r2SCAN+rVV10 predicts that HfGeTe4 (Cmc21) has a lattice thermal conductivity in its best direction at 300 K by the Boltzmann equation in r2SCAN of 6.38 W/(m K). r²SCAN predicts that ScNaCl₄ (Pbcn, no. 60) has a lattice thermal conductivity in its best direction at 300 K by the Boltzmann equation in r2SCAN of 1.10 W/(m K). r2SCAN+rVV10 gives germanium disulfide (P4₂/nmc, no. 137) a lattice thermal conductivity in its best direction at 300 K by the Boltzmann equation in r2SCAN of 37.86 W/(m K). r²SCAN gives BeGa2GeN4 (P-42m) (temperature: 300) a lattice thermal conductivity in its best direction at 300 K by the Boltzmann equation in r2SCAN of 86.65 W/(m K), a mean lattice thermal conductivity with one isotope of each element at 300 K by the Boltzmann equation in r2SCAN of 96.61 W/(m K), a share of the heat-carrying phonons' scattering that is by four-phonon collisions at 300 K by the Boltzmann equation in r2SCAN of 2.2 %, a free path beyond which half of the heat is carried at 300 K by the Boltzmann equation in r2SCAN of 178.6 nm, a lattice thermal conductivity along a at 300 K by the Boltzmann equation in r2SCAN of 79.55 W/(m K) and a lattice thermal conductivity along b at 300 K by the Boltzmann equation in r2SCAN of 79.55 W/(m K). r²SCAN gives aluminum tantalate (C2/m, no. 12) (temperature: 300) a lattice thermal conductivity in its best direction at 300 K by the Boltzmann equation in r2SCAN of 22.96 W/(m K), a mean lattice thermal conductivity with one isotope of each element at 300 K by the Boltzmann equation in r2SCAN of 17.58 W/(m K), a share of the heat-carrying phonons' scattering that is by four-phonon collisions at 300 K by the Boltzmann equation in r2SCAN of 3.1 %, a free path beyond which half of the heat is carried at 300 K by the Boltzmann equation in r2SCAN of 103.9 nm, a lattice thermal conductivity along a at 300 K by the Boltzmann equation in r2SCAN of 14.77 W/(m K) and a lattice thermal conductivity along b at 300 K by the Boltzmann equation in r2SCAN of 22.96 W/(m K). When AlTaO4 (C2/m) is measured, the thermal conductivity is 3.9 W/(m K) (polycrystal, 94.5% dense, 298 K, laser flash with DSC heat capacity). r²SCAN gives Ga₂ZnGeN₄ (I4̄2m, no. 121) a lattice thermal conductivity in its best direction at 300 K by the Boltzmann equation in r2SCAN of 88.61 W/(m K) and a rise in the lattice thermal conductivity in r2SCAN at 300 K with one isotope of each element of 10.9 %. r²SCAN predicts that wurtzite cadmium sulfide has a lattice thermal conductivity in its best direction at 300 K by the Boltzmann equation in r2SCAN of 14.08 W/(m K) and a rise in the lattice thermal conductivity in r2SCAN at 300 K with one isotope of each element of 4.37 %. r²SCAN gives strontium yttrium oxide (Pnma, no. 62) a lattice thermal conductivity in its best direction at 300 K by the Boltzmann equation in r2SCAN of 7.19 W/(m K).